LiMgBi (F-43m, Z = 4, experimental value quoted from Pearson's Handbook) | measured | conventional cell volume 306.2 Å³, or 25.52 Å³ per atom